Calculated properties

Ag2GeTeSe2 (space group Imm2) by r2SCAN => bulk modulus 47 GPa
BiAgCa (space group P63mc), n-type conduction by HSE06 + SOC => highest power factor over relaxation time (with a coefficient of at least 100 microvolt per K, 600 K) 49 ×10¹⁰ W/(m K² s)
PdY2Te (space group Cmcm) by r2SCAN+rVV10 => interband ε2 (0.5 eV) 51, interband ε2 (0.75 eV) 20, interband ε2 (1 eV) 16, interband ε2 (1.25 eV) 12, interband ε2 (1.5 eV) 9.5, interband ε2 (2 eV) 9.3
GaPd4Ba2Ge3 (space group P-4m2) by r2SCAN => volume 21.1 Å³ per atom
chalcocyanite (CuSO4) by HSE06 => sizes of the largest moments within atomic spheres (Cu) 0.80 μB [lab value: ordered moment = 1 μB (powder, for Cu, neutron diffraction)]
TbAgAs2 (space group Pnma), (411) surface, ending in As over As and Tb2Ag2As2 by r2SCAN => work function 4.38 eV
kesterite Ag2ZnGeS4 (space group I-4), at 300 K by r2SCAN => frequency below which heat is carried (50%) 34 cm-1, frequency below which heat is carried (90%) 111 cm-1
Cu4Ca5S7 (space group P63/mmc) by r2SCAN => formation energy -1.60 eV per atom
Zn6CuPd3Co2 (space group P-3m1), double counting: fixed, bands: pbesol, kelvin: 600 by PBEsol+DMFT at 600 K with a fixed double counting, paramagnetic => paramagnet's gap by DMFT 0.0 eV, mass enhancement by DMFT 1.40, electronic heat capacity coefficient γ by DMFT, per formula unit 24.9 mJ/(mol K²), paramagnet's largest lasting local moment along one axis by DMFT 0.37 μB, largest instantaneous local moment along one axis by DMFT 1.33 μB
AgNbZr2, film, in (110) orientation,, about 7 Å thick, with Au for the outermost Ag by HSE12s => density of states within about 0.2 eV of the Fermi level 1.140 states/eV per atom
FeKSe2 (space group C2/c) by r2SCAN+rVV10 => bulk modulus 28 GPa
AlAgLa2S5 (space group Cmc21) by r2SCAN => powder d 5.50 pm/V, largest d with pump and harmonic polarised alike 9.89 pm/V, Miller ratio 0.026 pm/V